DFT results

Formula	Symmetry	Case	Method	Remark	Result	experiment
YGa₃N₄	P6₃mc	-	r²SCAN	-	magnetic moment 0.0 μB per atom	-
Nb4WGe3	I4/mcm	-	r²SCAN	metallic, and in good metals electrons carry most of the heat	Pugh's ductility index (B/G) 1.87; longitudinal sound velocity 5.98 km s⁻¹; transverse sound velocity 3.34 km s⁻¹; average speed of sound 3.72 km s⁻¹; Θ_D 436 K; theoretical minimum κ_L 1.1 W m-1 K-1	-
GaAl₂N₃	P6₃mc	-	LDA	-	calculated minimum vertical band gap 3.276 eV	GaAl2N3 (alloy, P63mc): band gap = 4.87 eV (film, optical transmittance and reflectance)
LiBa3TcO6	C2/c	-	r²SCAN	-	average on-site plus induced spin moment μ_s per Tc 2 Bohr magnetons	-
CaMgP₂Se₆	R3	electron carriers	r2SCAN with spin–orbit coupling	-	maximum power factor per unit relaxation time (PF/τ) at 300 K 17 ×10¹⁰ W/(m K² s); maximum power factor per unit relaxation time (PF/τ) at 600 K 31 ×10¹⁰ W/(m K² s); maximum power factor per unit relaxation time (PF/τ) at 900 K 42 ×10¹⁰ W/(m K² s)	-
amorphous Si81Sr19 oxynitride with 38% N	-	-	r2SCAN+rVV10	a learned potential made the glass	ρ 3.081 g/cm3; Young modulus 109.204 GPa; average cation coordination 4.517; mean bond distance 1.958 Å; formation energy E_f -2.279 eV per atom	-
Li₂V₃O₆	P1	-	HSE06	-	calculated smallest direct gap 2.09 eV	-
TlMn₂S₄	P2/m	-	Boltzmann equation in r2SCAN	-	fraction of the phonon thermal conductivity carried by interband tunneling at 300 K (r2SCAN BTE) 16.65 %; mean ratio of phonon line width to phonon frequency at 300 K (DFT-BTE, r2SCAN) 6.44 %	-